[r2SCAN meta-GGA] ScTiZn2 [P4/mmm]: atomic volume = 16.9 A^3/atom
[r2SCAN meta-GGA] La3GdCu2O8 [P4mm]: atomic volume = 13.9 A^3/atom
[MACE-MPA-0+D3(BJ) (machine-learned potential)] C4H8I4Sn [P-42_1c], +0.5% biaxial strain in the (110) plane (remark: doubtful: it relaxed to a cell whose proportions differ from the given one's by over 8%): atomic volume = 18.5 A^3/atom [expt.: unstrained C4H8I4Sn (P-421c): volume 19.25 Å³/atom (298 K, diffraction)]
[DFT (PBEsol)] Na2Pd3O4 [Immm], +1% uniaxial strain along [001]: atomic volume = 12.2 A^3/atom
[r2SCAN meta-GGA] CdZn2Te3 [Cc]: atomic volume = 30.6 A^3/atom
[r2SCAN+D3(BJ)] ordered Al0.5Ga0.5Te [Cm]: atomic volume = 30.9 A^3/atom
[r2SCAN+rVV10] CaMnC [P4/nmm]: atomic volume = 16.2 A^3/atom
[DFT (PBEsol)] Fr3RbCu4 [Pmmm], -0.5% biaxial strain in the (001) plane: atomic volume = 35.7 A^3/atom